Computed values

Crystal  Space group  System  Method  Remark  Result  observed
neodymium manganese nickel germanide NdMnNiGe2  P4/nmm, no. 129  -  r2SCAN meta-GGA  -  average volume per atom 18 Å³ per atom  -
Dy2Tl5In intermetallic  Amm2, no. 38  -  r2SCAN meta-GGA  4f moments left out  magnetization M 0.0 Bohr magnetons per atom  -
lutetium ruthenium boride LuRu2B2  I4/mmm, no. 139  -  r2SCAN meta-GGA  -  theoretical density 9.34 g/cm^3; E_coh per atom 6.38 eV per atom; total DOS at the Fermi energy 0.34 per eV per atom  -
indium aluminum nitride InAlN2  P3m1, no. 156  -1.6% biaxial strain in the (0001) plane  DFT (PBE)  -  calculated E_gap 0.8 eV  Al0.5In0.5N (alloy, wurtzite, P63mc): optical gap 2.56 eV (film, sputtered on sapphire, degenerate n-type 10^20-10^21 cm-3, Burstein-Moss shifted)
FeCsSi2O6  Fdd2, no. 43  -  DFT (PBE)  -  theoretical density 3.08 g/cm^3; ΔE vs. competing phases 51 meV/atom; E_coh per atom 5.59 eV per atom  -
rubidium lutetium indium fluoride RbLuInF7  P63, no. 173  -  HSE06 hybrid DFT  -  calculated E_gap 7.6 eV  -
KScPb2S6  Amm2  -  r2SCAN meta-GGA  -  formation enthalpy -0.8 eV per atom  -
TiAl  P-6m2  1 + 1 superlattice  DFT (PBEsol)  -  theoretical density 3.832 g/cm^3; nearest-neighbor distance averaged over all atoms 2.834 Å; cell parameter a 2.849 Å; unit-cell edge length c 4.615 Å; average distance from Ti to its 12 nearest neighbors 2.841 Å; average distance from Al to its 12 nearest neighbors 2.841 Å  TiAl (P4/mmm): density 3.9 g/cm³
TlSnF3  Cc  -  r²SCAN+rVV10  -  magnetization M 0.0 Bohr magnetons per atom  -
LiIrGa2  Fm-3m  -  DFT (PBEsol)  without LO-TO splitting  maximum zone-center phonon frequency (no LO-TO splitting) 384 1/cm  -
yttrium aluminum nitride YAlN2  P4/nmm, no. 129  -  MACE-MPA-0 (machine-learned potential)  without LO-TO splitting  maximum zone-center phonon frequency (no LO-TO splitting) 797 1/cm  -
tantalum dioxychloride (TaO2Cl)  P4/mmm, no. 123  -  r²SCAN+rVV10  -  theoretical density 5.20 g/cm^3; ΔE vs. competing phases 31 meV/atom; E_coh per atom 6.50 eV per atom  -
NbGa3Ra3Si2O14  P321, no. 150  -  r2SCAN meta-GGA  -  piezoelectric d coefficient for hydrostatic loading 0.0 pC/N; highest piezoelectric charge constant in shear 13.3 pC/N; k²_max (thickness-shear mode) 6.2 %  -
potassium silver bismuth oxide KAgBi2O4  P-1, no. 2  -  HSE06 hybrid DFT  -  calculated E_gap 2.6 eV  -
Bi2Sb2SeTe5  P2/m, no. 10  2D sheet, 2 layers  PBE+D3(BJ)  doubtful  cleavage energy 0.4 J/m²  -
gold (Au)  -  +3% biaxial strain in the (110) plane, other dimensions held  BLYP  -  DOS near E_F (about ±0.2 eV) 0.301 states/eV per atom; mean Fermi velocity ⟨v_F⟩ 13.56 10⁵ m/s; isotropically averaged Drude plasma energy 8.379 eV; direction-averaged ρλ 9.520 10⁻¹⁶ Ω m²; half-trace of the in-plane stress tensor (compression negative) 5.687 GPa  unstrained Au (Fm-3m): plasma energy 8.6 eV (Drude model)
lithium silicide Li7Si2  P-6m2, no. 187  -  r2SCAN meta-GGA  -  ω_max(Γ) without LO-TO splitting 432 1/cm; min. optical phonon freq. -101 1/cm  -
tungsten molybdenum sulfide WMo2S6  Cm, no. 8  2D sheet, 1 layer  r²SCAN+D3(BJ)  -  cleavage energy 0.4 J/m²  -
Ga2TeSe  P-3m1, no. 164  2D sheet, 1 layer  PBE+D3(BJ)  -  cleavage energy 0.3 J/m²  -
chromium metal (Cr)  Im-3m, no. 229  at 8 GPa  DFT (PBEsol)  -  average volume per atom 11 Å³ per atom  Cr (Im-3m) at ambient pressure: volume 11.99 Å³/atom (diffraction)
Mo2RhAl5 intermetallic  P4/mmm, no. 123  -  r2SCAN meta-GGA  -  lowest q = 0 optical phonon frequency ν_opt (minus sign if imaginary) 99.77 1/cm  -
CsClF2  I4/mcm, no. 140  -  r2SCAN meta-GGA  -  average volume per atom 23 Å³ per atom  -
Ti3MoSi8  C222  -  DFT-LDA  -  calculated E_gap 0.0 eV  -
TcOsSrNaO6  P21, no. 4  -  r2SCAN meta-GGA  -  maximum atomic magnetic moment μ_max 1.32 Bohr magnetons; μ_0M 0.00 T  -